Simulation summary

At the PBEsol level, half-Heusler VFeSb shows an average linear thermal expansion coefficient at 300 K of 7.357 10⁻⁶/K, a Gruneisen gamma at 300 K of 1.647, a heat capacity C_p at 300 K of 68.31 J/(mol K) and a standard entropy at 298.15 K of 80.61 J/(mol K). At the PBEsol level, AlGaN2 (space group I-42d) shows a lowest q = 0 optical phonon frequency ν_opt (minus sign if imaginary) of 213.3 1/cm, an average linear thermal expansion coefficient at 300 K of 3.322 10⁻⁶/K, a Gruneisen gamma at 300 K of 0.773, a heat capacity C_p at 300 K of 66.24 J/(mol K) and a standard entropy at 298.15 K of 53.92 J/(mol K). According to PBEsol, Ni1 Ru1 (space group R3̄m) has a lowest q = 0 optical phonon frequency ν_opt (minus sign if imaginary) of 140.9 1/cm, an average linear thermal expansion coefficient at 300 K of 8.832 10⁻⁶/K, a basal-plane linear expansion coefficient α_⊥ at 300 K of 9.049 10⁻⁶/K, a c-axis coefficient of thermal expansion (CTE) at 300 K of 8.399 10⁻⁶/K, a Gruneisen gamma at 300 K of 2.253 and a heat capacity C_p at 300 K of 49.38 J/(mol K). At the a learned potential, harmonic, on a structure that the potential relaxed and DFT didn't level, Ca1 N2 Ti1 (space group Pmmn) shows an upper edge divided by lower edge of the lowest-frequency gap in the phonon spectrum computed with a machine-learning force field (1 without a gap) of 1, a MLIP zero-point energy E_ZPE of 70.2 meV/atom and a harmonic lattice entropy at 298 K from ML force field phonons of 71.6 J/(mol K). At the PBEsol level, zinc-blende InN shows an average linear thermal expansion coefficient at 300 K of 3.863 10⁻⁶/K, a Gruneisen gamma at 300 K of 0.746, a heat capacity C_p at 300 K of 39.32 J/(mol K) and a standard entropy at 298.15 K of 45.86 J/(mol K). When InN (P63mc) is measured, the heat capacity is 38.64 J/(mol K) (297 K, differential scanning calorimetry) and the standard entropy is 44 J/(mol K) (298 K). When InN (wurtzite, P63mc) is measured, the linear thermal expansion coefficient is 3.8 10⁻⁶/K (298 K). According to PET-OMAD-S (machine-learned potential), Bi1 In4 P3 (space group P4̄3m) has a lowest q = 0 optical phonon frequency ν_opt (minus sign if imaginary) of 42.66 1/cm, an average linear thermal expansion coefficient at 300 K of 5.810 10⁻⁶/K, a Gruneisen gamma at 300 K of 0.686, a heat capacity C_p at 300 K of 186.64 J/(mol K) and a standard entropy at 298.15 K of 297.36 J/(mol K). At the PET-OMAD, quasi-harmonic to first order, at constant pressure (on a structure that the potential relaxed and DFT didn't) level, As3 Mo1 Na3 Rh2 (space group P2₁/m) shows a constant-pressure heat capacity at 300 K from a machine-learning potential of 216.0 J/(mol K). According to a learned potential, quasi-harmonic to first order, at constant pressure, on a structure that the potential relaxed and DFT didn't, Ru1 Y3 (space group Pnma) has a constant-pressure heat capacity at 300 K from a machine-learning potential of 97.6 J/(mol K). According to self-consistent phonons (a learned potential corrected by PBEsol, on DFT's structure as the potential relaxed it when warm), Ba2 F1 N1 (space group R3̄m) (temperature: 300) has a vibrational entropy at 300 K (SCPH, PBEsol-corrected ML potential) of 153.2 J/(mol K) and a dynamical stabilization temperature (SCPH, PBEsol-corrected potential) of 0.0 K. According to r²SCAN+rVV10, harmonic, K1 Sc1 Te2 (space group R3m) (element: K) has a first phonon band gap edge ratio from r2SCAN (upper/lower, 1 when there is no gap) of 1, a zero-point energy (r2SCAN) of 22.5 meV/atom, a r²SCAN-calculated S_vib at 298 K of 164.4 J/(mol K), a r2SCAN harmonic phonon heat capacity at 298 K of 96.4 J/(mol K), an average vibrational frequency of K (r2SCAN) of 115 1/cm and an RMS displacement of K along one axis at 298 K (r2SCAN+rVV10) of 0.137 angstrom. According to PET-OMAD-S (machine-learned potential), Ag2 Bi1 Mg2 Sb1 (space group P4̄m2) has an average linear thermal expansion coefficient at 300 K of 18.34 10⁻⁶/K, a Gruneisen gamma at 300 K of 1.894, a heat capacity C_p at 300 K of 149.40 J/(mol K) and a standard entropy at 298.15 K of 254.28 J/(mol K). At the PBEsol level, otavite (CdCO₃) (space group R3̄c) shows a lowest q = 0 optical phonon frequency ν_opt (minus sign if imaginary) of 89.05 1/cm, an average linear thermal expansion coefficient at 300 K of 8.248 10⁻⁶/K, a Gruneisen gamma at 300 K of 1.010, a heat capacity C_p at 300 K of 81.85 J/(mol K) and a standard entropy at 298.15 K of 98.00 J/(mol K). As measured, it has a linear thermal expansion coefficient of 19 10⁻⁶/K (along c), a heat capacity of 82 J/(mol K) (298 K) and a standard entropy of 103.9 J/(mol K) (otavite, 298.15 K, low-temperature heat capacity). At the PBEsol, quasi-harmonic to first order, at constant pressure, with the electrons' part, if any level, Ge12 Pt4 U1 (space group Im3̄) shows a PBEsol specific heat at constant pressure at 300 K of 420 J/(mol K). According to PBEsol, harmonic, Li1 P2 Rb2 Y1 (space group P4̄m2) has an upper bound over lower bound of the lowest phononic bandgap from DFT-PBEsol (taken as 1 without a gap) of 1.12, a ZPE (PBEsol) of 31.3 meV/atom and a PBEsol vibrational entropy S_vib at 298 K of 218.4 J/(mol K). According to PBEsol, harmonic, Mg1 O7 S2 (space group C2) has an upper bound over lower bound of the lowest phononic bandgap from DFT-PBEsol (taken as 1 without a gap) of 1.08, a ZPE (PBEsol) of 96.8 meV/atom and a PBEsol vibrational entropy S_vib at 298 K of 171 J/(mol K). According to PBEsol, Cd1 K1 P1 (space group P4/nmm) has a lowest q = 0 optical phonon frequency ν_opt (minus sign if imaginary) of 90.51 1/cm, an average linear thermal expansion coefficient at 300 K of 21.28 10⁻⁶/K, a basal-plane linear expansion coefficient α_⊥ at 300 K of 21.27 10⁻⁶/K, a c-axis coefficient of thermal expansion (CTE) at 300 K of 21.30 10⁻⁶/K, a Gruneisen gamma at 300 K of 1.323 and a heat capacity C_p at 300 K of 73.38 J/(mol K).